Calculated properties

[r2SCAN+rVV10] NH8F5 (#88): electron band mass = 0.62 mₑ
[MACE-MPA-0 (machine-learned potential)] sodium metaaluminate (#122): heat of formation = -2.71 eV atom⁻¹; vs measured: NaAlO2 (Pna21): formation enthalpy = -1133 kJ/mol (298 K)
[r2SCAN with HSE06's shift] glassy gallium indium zinc oxide (Ga0.53In0.26Zn0.21O1.395) (remark: a learned potential made the glass): real part of the refractive index at 633 nm = 1.986
[r2SCAN] wurtzite gallium(III) nitride (#186), vacancy on the Ga sublattice paired with Ga-site Zn (remark: Zn_Ga–v_Ga can rearrange into a lower defect): complex binding energy (Zn(Ga)′ + V(Ga)^× → (Zn(Ga)-V(Ga))′, isolated defects minus complex) = 0.06 eV, complex binding energy (Zn(Ga)′ + V(Ga)′ → (Zn(Ga)-V(Ga))′′, isolated defects minus complex) = -0.20 eV, complex binding energy (Zn(Ga)′ + V(Ga)′′ → (Zn(Ga)-V(Ga))′′′, isolated defects minus complex) = -0.56 eV
[r2SCAN] Al4Au3Sr2Sb (#115): wavelength of the reflectance dip = 600 nm, reflectivity at the dip = 46 %
[r2SCAN] RuDyAsO (#129): N(E) within ~0.2 eV of EF = 0.938 states/eV per atom, spin polarisation in the vicinity of the Fermi level = -74.57 %, highest spin magnetic moment among all atomic sites = 4.817 Bohr magnetons; vs measured: RuDyAsO (Pmmn): ordered moment = 7.6 μB (for Dy, give or take 0.1, at 1.5 K, by neutron diffraction, on a polycrystal)
[r2SCAN+rVV10] CsLi2Br3 (Pbcn): ΔE_hull = 7 meV per atom, cohesion energy = 3.25 eV atom⁻¹, theoretical density = 3.56 g cm⁻³
[r2SCAN and HSE06] Gd2WO6 (P212121): C44 = 58.0 GPa, C55 = 59.4 GPa, C66 = 66.8 GPa